Computed values

| Crystal | Symmetry | System | Functional | Remark | Result | experimental value |
|---|---|---|---|---|---|---|
| cubic double perovskite Ba2BiSbO6 | - | - | r2SCAN meta-GGA | - | ρ 7.36 g/cm3; E_hull (compound itself excluded from the hull) 7 meV per atom; cohesive energy per atom 4.80 eV atom⁻¹ | - |
| Mo | Im-3m | +4.5% shear strain between [001] and [110] | WC | - | electronic density of states near the Fermi level (within about 0.2 eV) 0.627 states/eV per atom; average vF 7.916 10⁵ m/s; polarization-averaged intraband plasma energy 8.735 eV; orientation-averaged ρλ product 5.944 10⁻¹⁶ Ω m²; shearing stress 5.020 GPa | Mo (Im-3m): product of resistivity and mean free path 6.2 10⁻¹⁶ Ω m² (film, 295 K, by Fuchs' model, Fuchs-Sondheimer fit of resistivity against thickness); unstrained Mo (Im-3m): plasma energy 7.46 eV (Drude fit by eye to infrared optical constants) |
| tetragonal SrTiO3 | I4/mcm, No. 140 | - | r2SCAN, of the electrons alone, at long wavelengths | - | refr. index 2.377; birefringence δ 0.002 | SrTiO3 (Pm-3m): refractive index 2.417 (at 580 nm); SrTiO3 (phase not stated): size of the birefringence 0.0024 (single crystal, fully 18O-substituted, approximate low-temperature maximum, under 1.40 kV/cm along [110], rotating analyzer) |
| BaAu2GeS4 | I222, No. 23 | - | r2SCAN+rVV10 | - | volume per atom 24.6 Å³/atom | - |
| CaCeMoO6 | P-1 | - | r2SCAN+U | - | ΔHf -2.95 eV atom⁻¹ | - |
| ordered PbSe0.5S0.5 | P4/mmm, No. 123 | - | WC | doubtful: the gap is so narrow that the bands may be crossed or inverted | computed bandgap energy 0.07 eV | PbSe0.5S0.5 (alloy, Fm-3m): band gap 0.33 eV (300 K) |
| NaMoO2 | R-3m, No. 166 | - | GGA-PBEsol | - | single-crystal elastic constant C13 87.34 GPa; single-crystal elastic constant C33 295.7 GPa; single-crystal elastic constant C44 93.49 GPa; ν_VRH 0.254; longitudinal wave velocity of the polycrystalline aggregate 7.011 km s⁻¹; speed of sound (shear waves, polycrystal) 4.025 km s⁻¹ | - |
| AlNbO4 | Pbcn | - | r2SCAN+rVV10 | - | volume per atom 10.0 Å³/atom | - |
| Cs2CdI2Cl4 | P4/mmm, No. 123 | - | HSE06 hybrid DFT | - | computed lowest direct bandgap 2.62 eV | - |
| TiTaN | P3m1, No. 156 | - | GGA-PBEsol | - | orientation-averaged ρλ product 22.64 10⁻¹⁶ Ω m²; in-plane ρ0 × λ (⊥ c) 25.15 10⁻¹⁶ Ω m²; out-of-plane (c-axis) ρλ product 18.88 10⁻¹⁶ Ω m²; ν_VRH 0.275; longitudinal wave velocity of the polycrystalline aggregate 6.286 km s⁻¹; speed of sound (shear waves, polycrystal) 3.502 km s⁻¹ | - |
| Mg2PdAg | P4/mmm, No. 123 | +3.6% biaxial strain in the (110) plane | GGA-PBE | - | volume per atom 18.1 Å³/atom | - |
| CaF2 | Fm-3m, No. 225 | -1% biaxial strain in the (001) plane | GGA-PBEsol | - | lowest zone-center optical phonon frequency (negative if imaginary) 263.3 cm⁻¹; directionally averaged lattice thermal conductivity κL at room temperature 11.07 W/mK; κL (⊥ c, 300 K) 11.13 W/mK; lattice thermal conductivity parallel to c (300 K) 10.95 W/mK; direction-averaged lattice contribution to the thermal conductivity at room temperature with every element isotopically pure 11.14 W/mK | unstrained CaF2 (Fm-3m): thermal conductivity 9.71 W/(m K) (298 K); unstrained CaF2 (fluorite, Fm-3m): thermal conductivity 9.5 W/(m K) (298 K, natural), thermal conductivity 10 W/(m K) (273 K) |
| Cs2Cr3SnO12 | R32, No. 155 | - | r2SCAN meta-GGA | - | ρ 4.02 g/cm3; E_hull (compound itself excluded from the hull) 26 meV per atom; cohesive energy per atom 4.65 eV atom⁻¹ | - |
| CsTcCl6 | C2/c, No. 15 | - | r2SCAN+rVV10 | the magnetic order is undecided | magnetization M 0.25 μB/atom | - |
| Sr2CuNS | P4/mmm, No. 123 | - | r2SCAN meta-GGA | - | volume per atom 20.3 Å³/atom | - |
| TaSiC2 | P-4m2 | - | PET-OMAD-S (machine-learned potential) | - | volume per atom 12.2 Å³/atom | - |
| AsSI | P21/c, No. 14 | - | r2SCAN+rVV10 | - | ρ 4.44 g/cm3; E_hull (compound itself excluded from the hull) -17 meV per atom; cohesive energy per atom 2.73 eV atom⁻¹ | - |
| ZrGa4 | Cmmm, No. 65 | - | GGA-PBE | - | ρ 6.91 g/cm3; E_hull (compound itself excluded from the hull) 74 meV per atom; cohesive energy per atom 3.66 eV atom⁻¹; density of states at the Fermi level 0.51 per eV per atom | - |
| CuNi3O4 | I4/mmm, No. 139 | - | r2SCAN meta-GGA | - | maximum atomic magnetic moment μ_max 1.57 μB; saturation magnetisation μ_0M_s 0.00 T; absolute spin polarisation at the Fermi level 0.0 % | - |
| zinc-blende CuCl | F-43m, No. 216 | - | r2SCAN+rVV10 | - | effective hole mass mh* along the direction of largest mass 1.67 m₀; splitting between the top two valence bands at the VBM 0.00 eV; smallest vertical gap to the next band up among states near the conduction band edge 5.00 eV; minimum VB1–VB2 splitting over states near the VBM 0.00 eV | hole mass 2 m_e (from emission band temperature shift, exciton-electron collision emission) |
| orthorhombic GeS | - | free-standing 2D crystal, 1 layer | rev-vdW-DF2 | - | cleavage energy Ecl 0.50 J/m2 | - |
| O'3-NaMnO2 | - | - | r2SCAN meta-GGA | - | maximum atomic magnetic moment μ_max 3.22 μB; saturation magnetisation μ_0M_s 0.00 T; energy change from FM to the most stable non-FM ordering -73 meV per magnetic atom | ordered moment 2.92 μB (for Mn, neutron powder diffraction) |
| Co4O(PO4)2Cl | C2, No. 5 | - | r2SCAN+U | - | ΔHf -1.83 eV atom⁻¹ | - |
| HgIn2S4 | Fd-3m, No. 227 | temperature: 300 | Boltzmann equation in PET-MAD, on a structure that the potential relaxed and DFT didn't | - | proportion of lattice thermal conductivity due to interband phonon tunnelling at room temperature (Boltzmann transport, machine-learned interatomic potential) 22 %; Γ_4ph/Γ_total of heat-carrying modes (300 K, BTE, ML potential) 9 %; MLIP-BTE mean free path Λ50 at 50% thermal conductivity accumulation at room temperature 4.2 nm | - |
| CdGaAlTe4 | I-4, No. 82 | - | r2SCAN+rVV10 | - | ρ 5.33 g/cm3; E_hull (compound itself excluded from the hull) 0 meV per atom; cohesive energy per atom 3.09 eV atom⁻¹ | - |
| CoCrO(PO4) | C2/c, No. 15 | transition: Néel | r2SCAN+U fit to orders | - | mean-field Néel temperature T_N from energy mapping 123 K; Curie-Weiss temperature from energy mapping -18 K; magnon band width W_mag (fit to spin configurations) 32 meV; spin-wave velocity (total-energy mapping) 5.2 km s⁻¹ | - |
| Dy2CuGe4O12 | P-1, No. 2 | - | r2SCAN meta-GGA | - | ρ 5.78 g/cm3; E_hull (compound itself excluded from the hull) 24 meV per atom | - |
| Ra2BiO3I | R-3, No. 148 | - | r2SCAN+rVV10 | - | ρ 6.87 g/cm3; E_hull (compound itself excluded from the hull) 30 meV per atom; cohesive energy per atom 4.43 eV atom⁻¹ | - |
| GeSi2N4 | Pm, No. 6 | Sb dopant on a Ge site (site 1 of 2), 1 in 4 | LAK | - | total magnetic moment per cell 1 μB; largest local magnetic moment (spin contribution) 0.216 μB | - |
| SnBrF3 | P4/nmm, No. 129 | - | rev-vdW-DF2 | - | magnetization M 0.00 μB/atom | - |
| ZnO | F-43m, No. 216 | - | GGA-PBEsol | - | effective mass of electrons 0.11 m₀ | ZnO (P63mc): electron mass 0.26 m_e (average over directions if wurtzite) |
| PbAl2S4 | I4 | - | HSE06 hybrid DFT | - | computed bandgap energy 3.12 eV | - |